half-Heusler ZrPtGe in F-43m (on the lattice of TiPtGe) was studied in PBE (remark: without LO-TO splitting), where its maximum zone-center phonon frequency (no LO-TO splitting) equals 247 1/cm.
Hf2TiCS2 in R-3m, No. 166 was studied in r²SCAN (remark: the magnetic order is undecided), where its largest atom-resolved magnetic moment equals 0.37 Bohr magnetons, its net magnetization equals 0.00 T, its absolute value of the spin polarization at E_F equals 0.0 % and its energetic preference for ferromagnetism over the lowest-lying alternative ordering equals -3 meV per magnetic atom.
Within r²SCAN, V_{Se} (q = 0) in silicon diselenide in I-42d, No. 122 is found to have a neutral vacancy formation energy E_f for the highest-electronegativity element of 2.24 eV and a total magnetic moment change ΔM upon vacancy formation of 0.00 Bohr magnetons.
Within r2SCAN+U+rVV10, chromium antimonate in I41md, No. 109 is found to have a crystal density of 6.12 g/cm3 and an E_compound − E_competing phases of -118 meV per atom.
BaPtAs in P63/mmc, No. 194 was studied in PBEsol with the coupling to phonons, where its electronic specific heat coefficient γ equals 12.12 mJ/(mol K²).
Ag2NiF6 in I-4, No. 82 was studied in r2SCAN+U, where its formation enthalpy equals -1.56 eV per atom.
Within r²SCAN, NaOsO3 in Fd-3m is found to have a crystal density of 6.63 g/cm3 and a cohesive energy per atom of 4.92 eV per atom.
MgAlSi in P4/nmm, No. 129 was studied in PBE+D3(BJ), where its lowest ω_opt(Γ) (< 0 if imaginary) equals 131.8 1/cm.
Within HSE06, CsPb2ReO6 in P21/m is found to have a theoretical band-gap energy of 2.58 eV.
hexagonal lanthanum chloride in P63/m, No. 176 was studied in r²SCAN, where its formation enthalpy equals -2.79 eV per atom. Experimentally, it has a formation enthalpy of -1100 kJ/mol (298 K).
YAg in Cmcm, No. 63 was studied in r2SCAN+rVV10, where its crystal density equals 6.73 g/cm3, its E_compound − E_competing phases equals 29 meV per atom, its cohesive energy per atom equals 4.04 eV per atom and its N(E_F) equals 0.87 per eV per atom.
face-centered cubic iridium (at 5 gigapascals) was studied in PBE, where its atomic volume equals 14.3 Å^3/atom. In the lab, Ir (Fm-3m) at ambient pressure shows a volume of 14.15 Å³/atom (diffraction).
Cr2B3O8 in I212121, No. 24 was studied in r2SCAN+U, where its atomic volume equals 7.8 Å^3/atom.
KCu6Se5 in P-4m2, No. 115 was studied in r²SCAN, where its electrical resistivity due to phonon scattering at 300 K in the direction of highest conductivity, calculated with r²SCAN equals 45.47 μΩ·cm, its ratio of the largest to the smallest principal resistivity calculated with r2SCAN equals 5.01, its phonon-limited electrical resistivity at 77 K from the Ziman formula equals 12.63 μΩ·cm, its temperature coefficient of the phonon-limited resistivity at 300 K in r2SCAN equals 0.347 % per K, its r2SCAN Drude scattering time τ at 300 K equals 9.7 fs and its Drude plasma frequency calculated with r2SCAN equals 2.85 eV.
CaBeSi in P-6m2, No. 187 was studied in r²SCAN, where its formation enthalpy equals -0.37 eV per atom.
KZnHF2 in P4/mmm, No. 123 was studied in the Bethe-Salpeter equation (on r2SCAN's bands), where its BSE-calculated electron–hole binding energy of the lowest-lying spin-singlet exciton equals 0.659 eV, its first bright exciton energy above S_1 equals 0.000 meV, its energy of the first non-dark singlet exciton relative to the lowest singlet equals 0.000 meV, its total oscillator strength f_tot of the first bright exciton equals 2.81 per nm³, its oscillator strength of the first bright exciton along its strongest polarization direction equals 8.4 per nm³ and its singlet–triplet exchange splitting of the lowest exciton equals 401.1 meV.
Mo5Co3Pt2 in P4/mmm, No. 123 was studied in PBEsol, where its DOS within ~0.2 eV of E_F equals 0.684 states/eV per atom.
Cs2K5O2I3 in I4/mmm, No. 139 was studied in r2SCAN+rVV10, where its magnetic moment equals 0.00 μB/atom.
WRe in Pm-3m, No. 221 was studied in optB88-vdW (remark: doubtful), where its mean Fermi velocity ⟨v_F⟩ equals 5.973 10⁵ m/s.
L10 NiCu in P4/mmm was studied in PBE, where its formation enthalpy equals 0.05 eV per atom.
Within DD-r2SCANH, BeV2O6 in C2/c, No. 15 is found to have a theoretical band-gap energy of 5.51 eV.
Within PBEsol, Ta2NbB6 in R-3m, No. 166 is found to have a theoretical band-gap energy of 0.00 eV.
MnF3 in Pm-3m was studied in r2SCAN+U, where its crystal density equals 3.29 g/cm3, its E_compound − E_competing phases equals 23 meV per atom and its N(E_F) equals 0.13 per eV per atom. In the lab, MnF3 (triclinic, distorted rhombohedral, P-1) shows a density of 3.66 g/cm³ (powder, X-ray diffraction).
fluorite magnesium fluoride in Fm-3m, No. 225 (uniaxial [110] strain of -3%, laterally clamped) was studied in PBE, where its lowest ω_opt(Γ) (< 0 if imaginary) equals 233.2 1/cm.
PdTeSe in P3m1, No. 156 was studied in r2SCAN+rVV10, where its crystal density equals 7.88 g/cm3, its E_compound − E_competing phases equals -4 meV per atom, its cohesive energy per atom equals 3.56 eV per atom and its N(E_F) equals 0.43 per eV per atom.
Within PBEsol, Sc2AlN3 in I4/mmm (remark: without LO-TO splitting) is found to have a maximum zone-center phonon frequency (no LO-TO splitting) of 710 1/cm.
Within r²SCAN, magnesium tungstate in Cmcm, No. 63 is found to have a magnetic moment of 0.00 μB/atom.
Within r2SCAN+rVV10, LiInI2 in I4/mcm, No. 140 is found to have an atomic volume of 32.2 Å^3/atom.
Within PBE, the hafnium oxide (100) surface in P42/nmc, No. 137 (d_slab = 7.2 Å) is found to have an average nearest-neighbor distance of 2.023 Å, a geometric slab thickness excluding atomic radii of 5.688 Å and a minimum atomic pair distance r_min of 2.008 Å.
Within PET-MAD-S 1.6 (machine-learned potential), RuIrPtCu in P3m1, No. 156 is found to have an arithmetic mean of the Voigt and Reuss shear moduli of 105.8 GPa, an isotropic Young's modulus in the Voigt–Reuss–Hill (VRH) scheme of 276.3 GPa, a C11 of 451.6 GPa, a C12 of 174.6 GPa, a C13 of 129.9 GPa and a C33 of 373.8 GPa.
BaMnF5 in P212121, No. 19 was studied in PBE+U, where its largest atomic spin magnetic moment equals 3.830 Bohr magnetons.
A 2D slab of BiSbTe3 in P2/m, No. 10 (2 layers thick) was studied in PBE+D3(BJ) (remark: doubtful: differences from other cells or methods may come from unequal k-meshes, smearings or other settings), where its cleaving energy equals 0.45 J m-2.